DFT results

At the r2SCAN meta-GGA level, orthorhombic AuLaSrSi3 in Fmmm, #69 shows a heat of formation of -0.8 eV/atom. At the r²SCAN+rVV10 level, Tl5PaTe5 in C2/m shows a heat of formation of -0.5 eV/atom. At the r2SCAN meta-GGA level, rhombohedral Al6Cu2NiCa3 in R-3m, #166 shows a heat of formation of -0.4 eV/atom. At the r²SCAN+SOC level, orthorhombic Al2IrRu2Ti in Cmmm, #65 shows a heat of formation of -0.9 eV/atom. According to PBEsol+D3, monoclinic Cd2CaCs2Te4 in C2/m, #12 (remark: doubtful: it includes the strain energy of another functional's geometry) has a heat of formation of -1.0 eV/atom. At the r²SCAN+rVV10 level, triclinic Au2SbO3 in P-1, #2 shows a heat of formation of -0.8 eV/atom. At the r2SCAN meta-GGA level, orthorhombic MnCa2N3 in Cmce, #64 shows a heat of formation of -1.0 eV/atom. According to r2SCAN meta-GGA, triclinic Pd13Si2 in P-1, #2 has a heat of formation of -0.3 eV/atom. According to r2SCAN meta-GGA, rhombohedral Cd2Pb2SSe3 in R3m, #160 has a heat of formation of -0.7 eV/atom. At the PBE+D3 level, cubic AgY in Pm-3m, #221 shows a heat of formation of -0.3 eV/atom. When it is measured, the formation enthalpy is -53.6 kJ/mol, or -0.278 eV/atom. At the r2SCAN meta-GGA level, cubic In2Zr6H in Fm-3m, #225 shows a heat of formation of -0.4 eV/atom. According to r2SCAN meta-GGA, A15 trivanadium silicide has a heat of formation of -0.5 eV/atom. In experiments on it, the formation enthalpy is -163 kJ/mol (at 298.15 K, by fluorine combustion calorimetry). According to DFT (PBEsol), trigonal AlIn3N3P in P3m1, #156 has a heat of formation of -0.2 eV/atom. At the r²SCAN+U level, CuIrTeO6 in C2/c shows a heat of formation of -0.9 eV/atom. According to DFT (PBEsol), orthorhombic TaLu2LaO7 in Cmcm, #63 has a heat of formation of -3.5 eV/atom. At the r2SCAN meta-GGA level, HfZr2Ru5B2 in P4/mbm shows a heat of formation of -0.7 eV/atom.